Simulation summary

At the GGA-PBEsol level, LiBaBi in P-6m2 shows an average electron effective mass of 0.07 m0.
According to r²SCAN+rVV10, Cr3 Ga1 Te8 V1 in R3m (at 300 K) (remark: metallic, and in good metals electrons carry most of the heat; the lattice part leaves out scattering by electrons, so may be too high) has a κph of 1.4 W m⁻¹ K⁻¹, an isotopically pure lattice thermal conductivity of 1.4 W m⁻¹ K⁻¹, a phonon thermal conductivity for a grain size of 100 nm of 0.97 W m⁻¹ K⁻¹, a lattice contribution to the thermal diffusivity of 0.92 mm²/s, a volumetric specific heat at constant volume of 1.48 MJ/(m³ K) and a heat-capacity-weighted anharmonic phonon linewidth as a percentage of frequency of 1.8.
At the r²SCAN+rVV10 with HSE06 band edges level, nitrogen incorporated on the sulfur sublattice in Au1 Ba1 La1 S2 Se1 in Cmcm (in the growth that favours it most) (remark: further charges may be stable) shows a formation energy (EF = Eg/2) of 3.63 eV.
At the r²SCAN with spin–orbit coupling level, holes in Hf2 O5 Se2 Y2 in I4/mmm shows a S at carrier concentration 1e+18 cm⁻³ and T = 600 K of 536 μV/K, a S at carrier concentration 1e+19 cm⁻³ and T = 600 K of 338 μV/K, a S at carrier concentration 1e+20 cm⁻³ and T = 600 K of 147 μV/K and a S at carrier concentration 1e+21 cm⁻³ and T = 600 K of 54 μV/K.
At the MACE-MPA-0 (machine-learned potential) level, MnIr5 in Cmmm shows a Hill shear modulus of 195.8 GPa, a VRH Young's modulus of 489.4 GPa, a νH of 0.249, a polycrystalline longitudinal sound velocity of 5.435 km/s, a vt (polycrystal) of 3.141 km/s and a Debye temperature from elastic constants of 429.1 K.
At the r²SCAN+rVV10 level, a film of Cu3Al(001) (Pmmn) on Ga2Te5(101) (I4/m) shows a smallest cross-interface atomic separation of 2.38 Å and an interfacial dipole shift of -0.52 eV.
At the HSE level, Rb2ZnU2S6 in C2/m shows a calculated E_gap of 2.36 eV.
In the lab, InTe (Fm-3m) shows a volume of 29.22 Å³/atom (diffraction). According to LDA, indium monotelluride (InTe) in Fm-3m has a volume of 28.1 Å^3/atom.
According to r²SCAN, P2 Y1 Zr1 in R-3m has a shortest Zr–P bond length of 2.68 Å and a shortest Y–P bond length of 2.79 Å.
At the r²SCAN with HSE06 band edges level, nitrogen incorporated on the oxygen sublattice in lanthanum copper oxysulfide (LaCuOS) in P4/nmm shows an acceptor ionization energy (0/−) of 0.04 eV and a (0/−) charge transition level below the CBM of 2.85 eV.
At the HISS level, the (11-20) surface of KMgSbCl6 in P312 (13.4 Å film) shows an E_vac − E_CBM of 3.03 eV.
At the r²SCAN level, Ba3Ga2Al3 in P63/mmc shows a superconducting energy gap of 0.29 meV, a relative variation of the superconducting energy gap Δ of 22 %, a superconducting London penetration depth of 93 nm, a superconducting coherence length of 180 nm, a renormalized Sommerfeld coefficient γ0(1 + λep) of 15 mJ/(K² mol of formula units) and a density of states at the Fermi level for both spins of 0.49 per eV per atom.
At the HSE06 with spin–orbit coupling level, conduction electrons in O6 Sc3 Y1 in P2_1/m shows a S at carrier concentration 1e+18 cm⁻³ and T = 900 K of -629 μV/K, a S at carrier concentration 1e+19 cm⁻³ and T = 900 K of -431 μV/K, a S at carrier concentration 1e+20 cm⁻³ and T = 900 K of -237 μV/K and a S at carrier concentration 1e+21 cm⁻³ and T = 900 K of -66 μV/K.
At the r²SCAN+U+rVV10 level, Br14 Cs6 Fe3 in P1 shows an average Bader charge of Cs of 0.85 e, an average Bader charge of Fe of 1.37 e and an average Bader charge of Br of -0.66 e.
According to r²SCAN+rVV10, Al2 Sb2 Sr1 in R-3m has a C11 of 99.1 GPa, a C12 of 25.1 GPa, a C13 of 29.2 GPa, a C33 of 77.6 GPa, a C44 of 32.0 GPa and a C14 of 14.4 GPa.
According to r²SCAN+rVV10, Cu1 S3 Tm1 Zn1 in R3m has a formation energy per atom of -1.40 eV per atom.